1. ScPdGe (No. 189): r2SCAN compression modulus 132 GPa
2. YCo$_{2}$Zn$_{10}$ (No. 69): r2SCAN compression modulus 106 GPa
3. Y$_{2}$ScInC (No. 123): r2SCAN compression modulus 89 GPa
4. CaZn2Al4 (Cmmm): r2SCAN compression modulus 72 GPa
5. δ′-LiAl$_{3}$: HSE06+D3 compression modulus 77 GPa
6. CaIn$_{6}$Ga$_{2}$ (No. 12): r2SCAN compression modulus 43 GPa
7. InGa$_{3}$Te$_{4}$ (No. 6): r2SCAN+rVV10 compression modulus 22 GPa
8. ytterbium orthoniobate (No. 141): PBEsol compression modulus 147 GPa
9. Zn$_{2}$SiSe$_{4}$ (No. 121): r2SCAN compression modulus 43 GPa
10. Y3PtGa3Si2 (P-62m): PBEsol compression modulus 98 GPa
11. boron nitride (No. 216): vdW-DF3-opt2 compression modulus 378 GPa; vs experimental value: bulk modulus 400 GPa (zinc blende, Brillouin scattering)
12. Ni$_{2}$TiSn (No. 225): r2SCAN compression modulus 173 GPa
13. dirubidium rhodizonate (No. 12): r2SCAN compression modulus 25 GPa
14. MoCr$_{4}$ (No. 87): r2SCAN compression modulus 124 GPa
15. NaAlO2 (Cm): r2SCAN compression modulus 88 GPa
16. Cd$_{5}$SeTe$_{4}$ (No. 160): PET-OMat-S (machine-learned potential) compression modulus 36 GPa